Simulation summary

Q: What does LAK give for ferroelectric LiNbO₃ [R3c] (P = 16 GPa) (remark: doubtful)?
A: The hole mass (harmonic mean over directions) is 1.652 m_e.

Task: estimate the DFT (PBE) result for trigonal Al₂PAs [P3m1] ((11-20) plane strained biaxially by +2.4%, remaining dimensions unchanged).
Answer: hole mass (harmonic mean over directions) 0.293 m_e, energy relative to the unstrained cell 13.63 meV/atom and mean in-plane stress, positive in tension 3.948 GPa

Q: What does DFT (r2SCAN) give for dolomite CaMgC₂O₆ (remark: doubtful)?
A: The hole mass (harmonic mean over directions) is 4.149 m_e.

Q: What does DFT (PBEsol) give for pyrite FeS2 [Pa-3] (at 15 GPa) (remark: doubtful: the gap is so narrow that the bands may be inverted)?
A: The hole mass (harmonic mean over directions) is 1.526 m_e.

Q: What does PBE+D3 give for a 2D form of trigonal Ga₂SeS [P3m1] (4L)?
A: The hole mass (harmonic mean over directions) is 4.015 m_e.

Task: estimate the DFT (PBEsol) result for cubic BAs [F-43m] (-2.4% biaxial strain in the (001) plane).
Answer: hole mass (harmonic mean over directions) 0.226 m_e, shear modulus (Hill average) 134.1 GPa, Young's modulus (Hill average) 315.6 GPa, energy relative to the unstrained cell 16.30 meV/atom and mean in-plane stress, positive in tension -8.190 GPa
As measured, unstrained BAs (cubic, F-43m) has a Young's modulus of 388 GPa (single crystal). As measured, unstrained BAs (zinc blende, F-43m) has a shear modulus of 128 GPa (single crystal, from measured elastic constants).

Q: What does DFT (PBEsol) give for trigonal Cd₂HgS₃ [P3m1]?
A: The hole mass (harmonic mean over directions) is 0.142 m_e.

Q: What does MS2 give for AlAs (+2% equibiaxial strain in (111))?
A: The hole mass (harmonic mean over directions) is 0.278 m_e, the energy relative to the unstrained cell is 9.591 meV/atom and the mean in-plane stress, positive in tension is 3.258 GPa.